Simulation summary

With PBEsol+DMFT at 600 K with a fixed double counting, paramagnetic, we obtain for AlB2-type CrB2 (P6/mmm) (double counting: fixed, kelvin: 600) a paramagnet's gap by DMFT of 0.0 eV, a mass enhancement by DMFT of 3.0, an electronic heat capacity coefficient γ by DMFT, per formula unit of 20.7 mJ/(mol K²), a lasting local moment by DMFT of 1.2 μB and an instantaneous local moment by DMFT of 2.21 μB. When CrB2 (P6/mmm) is measured, the band gap is 0 eV (a metal, no gap) and the Sommerfeld coefficient is 12.99 mJ/(mol K²) (at a low temperature, from the heat capacity, on a single crystal).
With PBEsol+DMFT at 600 K with a fixed double counting, paramagnetic, we obtain for MAX-phase Cr2AlC (double counting: fixed, kelvin: 600) a paramagnet's gap by DMFT of 0.0 eV, a mass enhancement by DMFT of 1.5, an electronic heat capacity coefficient γ by DMFT, per formula unit of 10.7 mJ/(mol K²), a paramagnet's largest lasting local moment along one axis by DMFT of 0.4 μB and a largest instantaneous local moment along one axis by DMFT of 1.99 μB. When Cr2AlC (P63/mmc) is measured, the band gap is 0 eV (a metal, no gap) and the Sommerfeld coefficient is 17.16 mJ/(mol K²) (on a polycrystal).
Calculations on YFe2Ge2 (I4/mmm) (double counting: fixed, kelvin: 600) with PBEsol+DMFT at 600 K with a fixed double counting, paramagnetic yield a paramagnet's gap by DMFT of 0.0 eV, a mass enhancement by DMFT of 3.4, an electronic heat capacity coefficient γ by DMFT, per formula unit of 57.8 mJ/(mol K²), a paramagnet's largest lasting local moment along one axis by DMFT of 1.6 μB and a largest instantaneous local moment along one axis by DMFT of 2.24 μB. Measurements on YFe2Ge2 (I4/mmm) find a band gap of 0 eV (a metal, no gap) and a Sommerfeld coefficient of 100 mJ/(mol K²) (roughly).
With PBEsol+DMFT at 600 K with no U on the anions, paramagnetic, we obtain for SrRuO3 (Imma) (double counting: following, kelvin: 600) a paramagnet's gap by DMFT of 0.0 eV, a mass enhancement by DMFT of 1.5, an electronic heat capacity coefficient γ by DMFT, per formula unit of 21.1 mJ/(mol K²), a paramagnet's largest lasting local moment along one axis by DMFT of 0.6 μB and a largest instantaneous local moment along one axis by DMFT of 1.61 μB. Experiment gives SrRuO3 (Pnma) a band gap of 0 eV (a metal, no gap) and a Sommerfeld coefficient of 33 mJ/(mol K²).
With PBEsol+DMFT at 600 K with J = 0.44 eV and a fixed double counting, paramagnetic, we obtain for cattierite (CoS2) (j: 0.44, double counting: fixed, kelvin: 600) a paramagnet's gap by DMFT of 0.0 eV, a mass enhancement by DMFT of 2.0, an electronic heat capacity coefficient γ by DMFT, per formula unit of 13.5 mJ/(mol K²), a paramagnet's largest lasting local moment along one axis by DMFT of 0.6 μB and a largest instantaneous local moment along one axis by DMFT of 1.38 μB. In the lab, CoS2 (Pa-3) shows a band gap of 0 eV (a metal, no gap) and a Sommerfeld coefficient of 25.8 mJ/(mol K²) (single crystal).
Calculations on quadruple perovskite CaCu3Ru4O12 (double counting: following, kelvin: 600) with PBEsol+DMFT at 600 K, paramagnetic yield a paramagnet's gap by DMFT of 0.0 eV, a mass enhancement by DMFT of 5.1, an electronic heat capacity coefficient γ by DMFT, per formula unit of 319.7 mJ/(mol K²), a paramagnet's largest lasting local moment along one axis by DMFT of 2.2 μB and a largest instantaneous local moment along one axis by DMFT of 2.56 μB. Experimentally, CaCu3Ru4O12 (Im-3) has a Sommerfeld coefficient of 92 mJ/(mol K²) (above 2 K, from the low-temperature heat capacity, on a polycrystal).
With PBEsol+DMFT at 600 K, paramagnetic, we obtain for layered perovskite Sr2MoO4 (I4/mmm) (double counting: following, kelvin: 600) a paramagnet's gap by DMFT of 0.0 eV, a mass enhancement by DMFT of 2.2, an electronic heat capacity coefficient γ by DMFT, per formula unit of 15.1 mJ/(mol K²), a paramagnet's largest lasting local moment along one axis by DMFT of 1.0 μB and a largest instantaneous local moment along one axis by DMFT of 1.89 μB. As measured, Sr2MoO4 (I4/mmm) has a band gap of 0 eV (a metal, no gap) and a Sommerfeld coefficient of 11.97 mJ/(mol K²) (below 10 K, by heat-pulse calorimetry, on a polycrystal).
With PBEsol+DMFT at 600 K with a fixed double counting, paramagnetic, we obtain for YCo3B2 (P6/mmm) (double counting: fixed, kelvin: 600) a paramagnet's gap by DMFT of 0.0 eV, a mass enhancement by DMFT of 1.3, an electronic heat capacity coefficient γ by DMFT, per formula unit of 9.4 mJ/(mol K²), a paramagnet's largest lasting local moment along one axis by DMFT of 0.2 μB and a largest instantaneous local moment along one axis by DMFT of 1.42 μB. Experiment gives YCo3B2 (P6/mmm) a band gap of 0 eV (a metal, no gap) and a Sommerfeld coefficient of 13.92 mJ/(mol K²) (specific heat).
Calculations on cubic Laves phase ScCo2 (double counting: fixed, kelvin: 600) with PBEsol+DMFT at 600 K with a fixed double counting, paramagnetic yield a paramagnet's gap by DMFT of 0.0 eV, a mass enhancement by DMFT of 1.6, an electronic heat capacity coefficient γ by DMFT, per formula unit of 11.5 mJ/(mol K²), a paramagnet's largest lasting local moment along one axis by DMFT of 0.3 μB and a largest instantaneous local moment along one axis by DMFT of 1.48 μB. Experiment gives ScCo2 (MgCu2 type, Fd-3m) a band gap of 0 eV (a metal, no gap) and a Sommerfeld coefficient of 24.39 mJ/(mol K²).
Calculations on Ni3B (Pnma) (double counting: fixed, kelvin: 600) with PBEsol+DMFT at 600 K with a fixed double counting, paramagnetic yield a paramagnet's gap by DMFT of 0.0 eV, a mass enhancement by DMFT of 1.5, an electronic heat capacity coefficient γ by DMFT, per formula unit of 8.4 mJ/(mol K²), a paramagnet's largest lasting local moment along one axis by DMFT of 0.1 μB and a largest instantaneous local moment along one axis by DMFT of 1.04 μB. Experiment gives Ni3B (Pnma) a band gap of 0 eV (a metal, no gap) and a Sommerfeld coefficient of 11.2 mJ/(mol K²) (single crystal).
Calculations on V3Sb2 (C2/m) (double counting: fixed, kelvin: 600) with PBEsol+DMFT at 600 K with a fixed double counting, paramagnetic yield a paramagnet's gap by DMFT of 0.0 eV, a mass enhancement by DMFT of 1.5, an electronic heat capacity coefficient γ by DMFT, per formula unit of 20.7 mJ/(mol K²), a paramagnet's largest lasting local moment along one axis by DMFT of 0.5 μB and a largest instantaneous local moment along one axis by DMFT of 2.00 μB. Experimentally, V3Sb2 (R-3m) has a band gap of 0 eV (a metal, no gap) and a Sommerfeld coefficient of 18.5 mJ/(mol K²) (at low temperatures, from the heat capacity, on a polycrystal).
With PBEsol+DMFT at 600 K with a fixed double counting, paramagnetic, we obtain for Ni3Ga (P63/mmc) (double counting: fixed, kelvin: 600) a paramagnet's gap by DMFT of 0.0 eV, a mass enhancement by DMFT of 1.7, an electronic heat capacity coefficient γ by DMFT, per formula unit of 24.5 mJ/(mol K²), a paramagnet's largest lasting local moment along one axis by DMFT of 0.2 μB and a largest instantaneous local moment along one axis by DMFT of 1.01 μB. Experimentally, Ni3Ga (Cu3Au type, Pm-3m) has a band gap of 0 eV (a metal, no gap) and a Sommerfeld coefficient of 24 mJ/(mol K²).
Calculations on LaNiO3 (R-3c) (j: 0.3, double counting: fixed, kelvin: 600) with PBEsol+DMFT at 600 K with J = 0.3 eV and a fixed double counting, paramagnetic yield a paramagnet's gap by DMFT of 0.0 eV, a mass enhancement by DMFT of 1.7, an electronic heat capacity coefficient γ by DMFT, per formula unit of 6.7 mJ/(mol K²), a paramagnet's largest lasting local moment along one axis by DMFT of 0.3 μB and a largest instantaneous local moment along one axis by DMFT of 1.19 μB. In the lab, LaNiO3 (R-3c) shows a band gap of 0 eV (a metal, no gap) and a Sommerfeld coefficient of 11.7 mJ/(mol K²) (on a single crystal).
With PBEsol+DMFT at 600 K, paramagnetic, we obtain for A-site-ordered perovskite LaCu3Ru4O12 (double counting: following, kelvin: 600) a paramagnet's gap by DMFT of 0.0 eV, a mass enhancement by DMFT of 4.8, an electronic heat capacity coefficient γ by DMFT, per formula unit of 391.0 mJ/(mol K²), a paramagnet's largest lasting local moment along one axis by DMFT of 2.0 μB and a largest instantaneous local moment along one axis by DMFT of 2.39 μB. In experiments on LaCu3Ru4O12 (Im-3), the Sommerfeld coefficient is 137.6 mJ/(mol K²) (at a low temperature, from the specific heat, on a polycrystal).
Calculations on V2H (C2/m) with PBEsol+DMFT at 600 K with a fixed double counting, paramagnetic yield a paramagnet's gap by DMFT of 0.0 eV, a mass enhancement by DMFT of 1.3, an electronic heat capacity coefficient γ by DMFT, per formula unit of 6.7 mJ/(mol K²), a largest instantaneous local moment along one axis by DMFT of 1.86 μB and a paramagnet's largest lasting local moment along one axis by DMFT of 0.2 μB. In experiments on VH0.5 (alloy), the band gap is 0 eV (a metal, no gap) and the Sommerfeld coefficient is 4.54 mJ/(mol K²).
With PBEsol+DMFT at 600 K with a fixed double counting, paramagnetic, we obtain for beta-FeB (Pnma) a paramagnet's gap by DMFT of 0.0 eV, a mass enhancement by DMFT of 2.4, an electronic heat capacity coefficient γ by DMFT, per formula unit of 21.8 mJ/(mol K²), an instantaneous local moment by DMFT of 1.92 μB and a lasting local moment by DMFT of 0.9 μB. As measured, it has a band gap of 0 eV (a metal, no gap) and a Sommerfeld coefficient of 10.33 mJ/(mol K²).
With PBEsol+DMFT at 600 K with a fixed double counting, paramagnetic, we obtain for L12 Ni3In (double counting: fixed, kelvin: 600) a paramagnet's gap by DMFT of 0.0 eV, a mass enhancement by DMFT of 1.8, an electronic heat capacity coefficient γ by DMFT, per formula unit of 24.8 mJ/(mol K²), a paramagnet's largest lasting local moment along one axis by DMFT of 0.2 μB and a largest instantaneous local moment along one axis by DMFT of 1.00 μB. In the lab, Ni3In (P63/mmc) shows a band gap of 0 eV (a metal, no gap) and a Sommerfeld coefficient of 51.6 mJ/(mol K²) (with the phonons' share taken from Ni₃Sn, at a low temperature, from the heat capacity, on a sintered polycrystal).
Calculations on CaCu5-type LaNi5 (u: 8.5, double counting: fixed, kelvin: 600) with PBEsol+DMFT at 600 K with U = 8.5 eV and a fixed double counting, paramagnetic yield a paramagnet's gap by DMFT of 0.0 eV, a mass enhancement by DMFT of 1.9, an electronic heat capacity coefficient γ by DMFT, per formula unit of 43.0 mJ/(mol K²), a paramagnet's largest lasting local moment along one axis by DMFT of 0.2 μB and a largest instantaneous local moment along one axis by DMFT of 1.03 μB. Measurements on LaNi5 (P6/mmm) find a band gap of 0 eV (a metal, no gap) and a Sommerfeld coefficient of 36.48 mJ/(mol K²) (from data at 1-5 K, heat capacity).